trigonal Sc3TeI7 (P3m1, No. 156) | vdW-DF-cx | volume 35.1 Å^3/atom
orthorhombic Cs2TlF5 (Immm, No. 71) | r²SCAN | volume 26.0 Å^3/atom
hexagonal Pd2AgSn (P-6m2, No. 187) | PET-OMat-S (machine-learned potential) | volume 20.0 Å^3/atom
α-quartz SiO2 (P3221), -1% biaxial strain in the (0001) plane | non-SCC DFTB (tight binding) | volume 12.1 Å^3/atom; vs experiment: unstrained SiO2 (P3121): volume 12.56 Å³/atom (diffraction)
orthorhombic Sc3BeC4 (Immm, No. 71) | GGA-PBEsol | volume 10.7 Å^3/atom
orthorhombic KCu2VS4 (Ama2, No. 40) | GGA-PBE | volume 23.0 Å^3/atom
tetragonal Sr2ZrSnO6 (I4/m, No. 87), (110) in-plane biaxial strain of +1% | GGA-PBEsol | volume 13.6 Å^3/atom
orthorhombic Ca2Pt2Zn (Immm, No. 71) | r²SCAN | volume 20.9 Å^3/atom
cubic MgAg6Sn (Fm-3m, No. 225) | r²SCAN | volume 18.1 Å^3/atom
hcp Mg (P63/mmc), at 6 GPa | RPBE | volume 20.7 Å^3/atom; vs experiment: Mg (P63/mmc) at ambient pressure: volume 23.24 Å³/atom (diffraction)
rutile stannic oxide (P42/mnm, No. 136), (001) in-plane biaxial strain of +1.5% | rigid-ion Morse (force field) | volume 12.2 Å^3/atom; vs experiment: unstrained SnO2 (P42/mnm): volume 11.91 Å³/atom (diffraction)
hexagonal Pb2SbCl (P-6m2, No. 187) | r2SCAN+rVV10 | volume 31.9 Å^3/atom
CsIF6 (Fm-3m) | r²SCAN | volume 31.3 Å^3/atom
Sr2ZnMoO6 (I4/m) | r²SCAN | volume 12.4 Å^3/atom; vs experiment: volume 12.46 Å³/atom (diffraction)
CsCl-type ScCu | r²SCAN | volume 17.0 Å^3/atom; vs experiment: volume 17.26 Å³/atom (diffraction)
tetragonal V2AsF3 (I4/mmm, No. 139) | r2SCAN+U | volume 15.6 Å^3/atom